| crystal | space group | method | mean atomic volume [Å³ per atom] | experimental value |
|---|---|---|---|---|
| C14H12Cl2Te2 | C2/c, #15 | r2SCAN+rVV10 | 12.1 | - |
| hexagonal yttrium manganite | P6_3cm, #185 | MS2 | 12.3 | volume 12.49 Å³/atom (diffraction) |
| LaNi2Al | Pmma | r²SCAN | 17.9 | - |
| InSbSeS2 | P2_1/m, #11 | r2SCAN+rVV10 | 26.2 | - |
| Sc2PtSi | Amm2, #38 | r²SCAN | 18.6 | - |
| Ga31O45(BO3) | P1, #1 | r2SCANh | 9.3 | - |
| Sc3SeS2 | Immm, #71 | r2SCAN+rVV10 | 18.4 | - |
| PdMg | R-3m, #166 | AM05 | 15.7 | PdMg (Pm-3m): volume 15.19 Å³/atom (diffraction) |